First-principles data

With DFT (r2SCAN), we obtain for Mg8V5O16 (space group P1) a total magnetic moment per atom of 0.03 μB per atom.
Calculations on K2CdSnS3Se (space group Cm) with hybrid DFT (HSE06) yield a formation energy from the elements of -0.91 eV per atom.
Calculations on a free-standing 2D crystal of AsSeCl (space group P6_3mc, #186) (1 layer) with r2SCAN+D3(BJ) (remark: doubtful) yield a surface ionization energy of 7.04 eV.
With r2SCAN+rVV10, we obtain for orthorhombic Nb2C(100) on top of β-WP2(010) a work of separation of 4.55 J/m^2, a shortest interatomic distance across the interface of 2.44 Å and a contact potential across the interface of -1.68 eV.
With mTASK, we obtain for MnCu14Ge (space group P4/mmm, #123) a density of states within about 0.4 eV of the Fermi energy of 0.272 states/eV per atom, a spin polarization near the Fermi level of 1.41 % and a maximum local spin moment of 4.318 μB.
Calculations on MgZnTe2 (space group Pmn21) with hybrid DFT (HSE06) yield a calculated E_gap of 2.69 eV.
With r2SCAN+rVV10, we obtain for Cs3Sc3TiS8 (space group R-3m) a formation energy from the elements of -1.92 eV per atom.
Calculations on Sc2Cr4Si3C3 (space group C2/c, #15) with DFT (r2SCAN) yield an elastic stiffness C11 of 294 GPa, an elastic stiffness C12 of 52.7 GPa, an elastic stiffness C13 of 55.7 GPa, an elastic stiffness C22 of 303 GPa, an elastic stiffness C23 of 58.7 GPa and an elastic stiffness C33 of 344 GPa.
With DFT (r2SCAN), we obtain for CdS (space group P42/mnm) a theoretical density of 4.50 g/cm³, a decomposition energy ΔEd (compound minus competing phases) of 39 meV atom⁻¹ and an E_coh of 2.78 eV per atom. Measurements on CdS (hexagonal, P63mc) find a density of 4.8 g/cm³. Measurements on CdS (phase not stated) find a cohesive energy of 132 kcal/mol, or 2.86 eV per atom (four-coordinate structure).
With hybrid DFT (HSE06), we obtain for C on P's site in Sr2AlGeP (space group P21/m) a (0/-) charge transition level above the VBM of 0.27 eV and a (0/-) charge transition level below the CBM of 0.41 eV.
Calculations on Ta4Se9 (space group P3m1, #156) (no spin) with r2SCAN+D4 yield a theoretical density of 7.14 g/cm³ and a density of states at the Fermi level of 0.633 per eV per atom.
Calculations on α-AlAsO4(0001) on top of orthorhombic Ca3VN3(010) with r2SCAN+rVV10 yield a shortest interatomic distance across the interface of 1.86 Å.
Calculations on Y3ScMg4 (space group P4/mmm, #123) with DFT (r2SCAN) yield a plasma energy of 3.50 eV, a r.m.s. Fermi speed of 3.87 ×10⁵ m/s, a ρλ of 17.0 ×10⁻¹⁶ Ω m², a ħω_p,min of 3.48 eV, a largest principal value of ωp of 3.50 eV and a resistivity scaling figure of merit ρλ for the best axis of 16.8 ×10⁻¹⁶ Ω m².
With hybrid DFT (HSE06), we obtain for the Ge_{P} defect in LiZnPO4 (space group I-4, #82) (1 in 5) a calculated largest energy gap near the Fermi level of 4.960 eV, a calculated E_LUMO − E_HOMO of 0.374 eV, a net magnetic moment of the simulation cell (spin only) of 1 μB and a maximum local spin moment of 0.210 μB.
With r2SCAN+rVV10, we obtain for Ag2Te (space group P-3m1) a B0 of 40 GPa. As measured, Ag2Te (monoclinic beta-Ag2Te, P21/c) has a bulk modulus of 66.48 GPa (powder, 300 K, high-pressure XRD).
Calculations on Ag2NiMnO4 (space group P2/m, #10) with r2SCAN+U yield a spontaneous magnetization of 0.00 T and an E(lowest non-FM order) − E(FM) of -24 meV per magnetic atom.
With DFT (r2SCAN), we obtain for YZrRuIr (space group P4mm, #99) a hyperbolic bandwidth of 0.00 eV and an average interband dielectric loss factor ε″ over the 800–2500 nm band of 48.
Calculations on GaAlO3 (space group R-3, #148) (temperature: 300) with hybrid DFT (HSE06) yield a HSE06 κph(300 K) along the crystallographic c axis from the Peierls–Boltzmann equation of 17.16 W/m-K.
Calculations on Pd2Au6Al (space group C2/m, #12) with DFT (r2SCAN) yield a formation energy from the elements of -0.23 eV per atom.
Calculations on the F_{O} defect in double perovskite Ba2MgWO6 (in the growth that favours it most) with r2SCAN with HSE06 band edges (remark: further charges may be stable) yield a defect formation energy ΔHD,q (q = +1, EF = EV) of -2.75 eV and a defect formation energy ΔHD,q (q = 0, EF = EV) of 0.63 eV.
With DFT (r2SCAN), we obtain for Hf3CuC (space group Cmcm) an elastic stiffness C11 of 307 GPa, an elastic stiffness C12 of 110 GPa, an elastic stiffness C13 of 86.1 GPa, an elastic stiffness C22 of 230 GPa, an elastic stiffness C23 of 94.8 GPa and an elastic stiffness C33 of 312 GPa.
With r2SCAN, with independent particles, we obtain for NaAu3O4 (space group Pm-3n, #223) a film k at 248 nm of 1.72 and a film refractive index at 248 nm of 1.89.
Calculations on SrCeBr6 (space group C2/c) with r2SCAN+rVV10 yield a minimum cerium–bromine bond distance d_min of 2.78 Å and a minimum strontium–bromine bond distance d_min of 3.03 Å.
With AMSET without the carriers' screening of phonons (r2SCAN's bands fitted to HSE06's, with spin-orbit coupling), we obtain for Si2Te3 (space group C2/m, #12) (temperature: 900, bands: hse06, carriers: electrons, doping: 19) an AMSET thermopower at n = 10¹⁹ cm⁻³ and T = 900 K of -565 uV/K, a (S²σ)_max (n-type, T = 900 K, AMSET) of 19.9 μW/(cm K²), a maximum n-type power factor along the best axis at 900 K (AMSET) of 45.6 μW/(cm K²), a ratio of the maximum n-type power factor along the best axis to the worst-axis power factor at the same carrier concentration (AMSET, 900 K) of 12.3 and a maximum figure of merit zT under electron doping at 900 K using an assumed lattice thermal conductivity of 1.24.